Simulation summary

At the rev-vdW-DF2 level, Hg$_3$S$_2$O$_7$ (space group P2/c, no. 13) (without spin polarization) shows a calculated band gap of 1.65 eV. At the HSE06 level, Sr$_5$GeP$_2$ (space group Pnma, no. 62) shows a calculated band gap of 0.75 eV. At the HSE06 level, BiBr$_2$Cl (space group C2/m, no. 12) shows a calculated band gap of 3.60 eV. At the GW (G₀W₀@PBE) level, PbTi2O5 (space group Pmmn) (at 6 GPa) shows a calculated band gap of 3.70 eV. According to HSE06, SrCO$_3$ (space group Cmcm, no. 63) has a calculated band gap of 5.49 eV. According to WC, BeCdSe$_2$ (beryllium cadmium selenide) (space group P$\bar{4}$m2, no. 115) (ε$_{biax}$ = +1% in the (001) plane) has a calculated band gap of 1.46 eV. At the HSE06 level, Tl$_2$AgCo$_3$F$_{12}$ (thallium silver cobalt fluoride) (space group R$\bar{3}$m, no. 166) shows a calculated band gap of 2.56 eV. According to LDA, intermetallic TiVMoCo (space group F$\bar{4}$3m, no. 216) has a calculated band gap of 0.00 eV. According to HSEsol, LaMn$_2$Ge$_2$ (lanthanum manganese germanide) (space group Fmmm, no. 69) has a calculated band gap of 0.00 eV. According to HSE06, Fe$_2$AuO (iron gold oxide) (space group Ima2, no. 46) has a calculated band gap of 0.00 eV. At the HSE06 level, BaSr$_7$Cu$_2$Co$_6$O$_{24}$ (space group Amm2, no. 38) shows a calculated band gap of 0.00 eV. According to HSE12s, intermetallic Hf$_3$Pb (space group Cmcm, no. 63) has a calculated band gap of 0.00 eV. According to HSE12s, intermetallic Ti$_2$Cu$_3$Ni (space group Cmmm, no. 65) (cell parameters taken from Ti$_2$Cu$_3$Al) (remark: doubtful: it relaxed to a cell whose proportions differ from the given one's by over 8%) has a calculated band gap of 0.00 eV. According to HSE06, Sn$_2$ZnCdTe$_4$ (tin zinc cadmium telluride) (space group P3m1, no. 156) has a calculated band gap of 0.48 eV. At the v2-sregTM level, Ru2NiSi2 (space group I4mm) shows a calculated band gap of 0.00 eV. At the HSE06 level, SnS (tin sulfide) (space group Fddd, no. 70) shows a calculated band gap of 0.49 eV. In the lab, SnS (Pnma) shows a band gap of 1.06 eV (single crystal, XPS and inverse photoemission).